Simulation summary

According to MACE-MPA-0 (machine-learned potential), Ce2O2Te (cerium oxytelluride) (P-3m1, no. 164) has a volume of 21 Å³ per atom. As measured, Ce2O2Te (I4/mmm) has a volume of 21.57 Å³/atom (diffraction).

According to DFT-r2SCAN, CoRh5Zn4 (P4/mmm) has a shear modulus of 84.6 GPa, a Young's modulus of 223 GPa, a Poisson ratio of 0.32, a density of 10.5 g/cm³, a hydrostatic bulk modulus of 201 GPa and a universal anisotropy index of 0.82.

At the DFT-r2SCAN level, β-ruthenium tetraphosphide (P-1, no. 2) shows a calculated band gap of 1.3 eV. Experimentally, it has a band gap of 0.64 eV (h, triclinic, powder, 400 to 550 K, thermal gap, twice the resistivity activation energy, resistivity vs temperature).

According to r2SCAN+rVV10, BiBrCl4 (C2/c) has a mean Bader charge (Bi) of 1.76 e, a mean Bader charge (Br) of 0.14 e and a mean Bader charge (Cl) of -0.48 e.

According to PET-MAD-S 1.6 (machine-learned potential), intermetallic Ti3Mo3IrAl (R3, no. 146) has a shear modulus (Hill average) of 85.32 GPa, a Young's modulus (Hill average) of 220.8 GPa, an elastic constant C11 of 287.9 GPa, an elastic constant C12 of 116.0 GPa, an elastic constant C13 of 133.2 GPa and an elastic constant C33 of 267.5 GPa.

At the HISS level, Sn3Ge2Si3 (P3m1) shows a lowest optical phonon at the zone centre (negative if imaginary) of 40.48 cm⁻¹.

At the AM05 level, intermetallic Co3NiMn4 (Im-3m, no. 229) (remark: doubtful: it includes the strain energy of another functional's geometry) shows an energy of formation of 0.1 eV per atom.

At the r2SCAN+rVV10 level, neutral V_Cl in U2Cs5S4ICl8 (Immm, no. 71) (site 8l at 0 0.24 0.14, Cl-rich) shows a defect formation energy of 3.3 eV.